Computed values

NaAcP2S6 [P-1] by r2SCAN shifted to the HSE06 gap -> index of refraction at 589 nm along a principal axis tilted 48° from b 2.19, refractive index at 589 nm in a direction 40° from the a axis 2.26, principal refractive index at 589 nm (axis inclined 35° to c) 2.36
SrAg2GeSe4 [I222] by r2SCAN with spin–orbit coupling (remark: The undoped crystal's own electrons and holes change the coefficient by 10 μV/K or more up to 10¹⁹ per cm³ at 600 K and up to 10¹⁹ at 900 K, and the second set's often at heavier doping and lower temperature too. Those values hang on the gap, and on giving electrons and holes the same relaxation time. r2SCAN usually makes a gap too narrow. HSE06 gives these bands a gap of 0.73 eV) -> intrinsic Seebeck coefficient along the c axis at 300 K -218 μV K⁻¹, intrinsic Seebeck coefficient along the c axis at 600 K -151 μV K⁻¹, intrinsic Seebeck coefficient along the c axis at 900 K -122 μV K⁻¹
Pd2Au2Bi, film with its surfaces parallel to the (100) planes, about 14 Å thick (on the ordered crystal's own axes), with Pt for the outermost Au by DFT (PBEsol) -> mean nearest-neighbour distance 2.687 Å, geometric thickness (center to center of the outermost atoms) 13.00 Å, distance from a substituted site to the nearest host atom in the film 2.656 Å
Ag(001)–B-ended Ta2B(001) interface by r2SCAN+rVV10 -> work of separation 2.80 J m-2, Wad (capped at 2γ_metal) 2.59 J m-2, equilibrium wetting angle θeq 0 °, interfacial separation 1.77 Å
Ir2NiCuAl6 [Amm2], at 2.5 GPa by BEEF-vdW -> optical reflectivity at a wavelength of 589 nm 45.26 %, n(589 nm) 3.147, extinction coefficient at 589 nm 2.408, n(193 nm) 1.879, extinction coefficient at 193 nm 2.464
KSb4F13 [I-4] by DFT (r2SCAN) -> vibrational free energy at 50 K 43 meV atom⁻¹, vibrational free energy at 100 K 38 meV atom⁻¹, vibrational free energy at 200 K 20 meV atom⁻¹, vibrational free energy at 298 K -7 meV atom⁻¹, vibrational free energy at 600 K -131 meV atom⁻¹, vibrational free energy at 1000 K -354 meV atom⁻¹
Ti7Sn3O20 [Cmmm], p-type conduction by HSE06 with spin–orbit coupling -> maximum power factor divided by relaxation time at 300 K with a Seebeck coefficient magnitude of at least 100 μV/K 4.4 ×10¹⁰ W/(m K² s)
RhPtAl2 [P4/mmm] by DFT (r2SCAN) -> unscreened Drude plasma energy 6.51 eV, minimum unscreened plasma energy over polarizations 4.47 eV, lowest plasmon energy 19.92 eV, LSPR quality factor −ε′/ε″ (λ = 633 nm) 0.52, solar-weighted absorptance of an optically thick sample 37 %, T_vis of a 10 nm film 44 %
SrCaSn [Pnma], (001) face by r2SCAN+rVV10 -> surface energy γ 0.77 J m-2
K2Ba(NO2)4 [C2/m] by DFT (r2SCAN) -> effective mass of holes at 8° to the a-axis 2.0 m0, valence-band hole effective mass at an angle of 8° to the reciprocal axis c* 3.1 m0
BaN4 [I4/mmm], wavelength: 532, thickness: 10 by DFT (PBEsol) -> color coordinate a* -13, CIE b* 38, chroma C* 40, solar absorptance of a flat surface 34 %, T_vis (daylight, 10 nm thick film) 88 %, bandwidth of hyperbolic dispersion 0.03 eV
spinel mercury chromite by r2SCAN+U -> B0 180 GPa
α-Al4SiC4, +1.5% biaxial strain in the (0001) plane, other dimensions held by DD-PBE0 -> calculated VBM–CBM gap 1.96 eV [observed: unstrained Al4SiC4 (hexagonal wurtzite-type Al4SiC4, P63mc): band gap 2.5 eV (phase modulated spectroscopic ellipsometry)]
NiGaCr4S8 [F-43m] by DFT (r2SCAN) -> electron density-of-states effective mass 1.7 m0, Nc at 300 K 5.5e+19 cm⁻³, gap to the next-higher conduction band in the same spin channel 0.11 eV, mh 4.0 m0, hole density-of-states effective mass 6.3 m0, effective density of states for holes at T = 300 K 3.9e+20 cm⁻³
YTaO4 [P21] by DFT (PBEsol) -> calculated min. direct gap 3.280 eV [observed: YTaO4 (C2/c): band gap 5.0 eV (transmittance)]
Tl2TeCl6 [Fm-3m], negative charge carriers (e⁻) by r2SCAN with spin–orbit coupling -> thermoelectric power (TEP) at 900 K with doping of 1e+18 per cubic centimetre -703 μV K⁻¹, thermoelectric power (TEP) at 900 K with doping of 1e+19 per cubic centimetre -504 μV K⁻¹, thermoelectric power (TEP) at 900 K with doping of 1e+20 per cubic centimetre -308 μV K⁻¹, thermoelectric power (TEP) at 900 K with doping of 1e+21 per cubic centimetre -118 μV K⁻¹